DFT results

Formula, Symmetry, Case, Theory, Result, lab value
Bi2OS2, "P4/nmm, no. 129", +3% isotropic strain within the (110) plane, HSE06+D3, "calculated smallest direct gap 1.226 eV; energy relative to the unstrained cell 16.52 meV/atom; mean in-plane stress, positive in tension 3.819 GPa", "unstrained Bi2OS2 (tetragonal layered, CeOBiS2 type, P4/nmm): band gap = 0.99 eV (powder, diffuse reflectance)"
HgLi2GeS2Se2, "Fmm2, no. 42", -2% isotropic strain within the (001) plane, GW (G0W0 from HSE06), calculated smallest direct gap 2.932 eV, -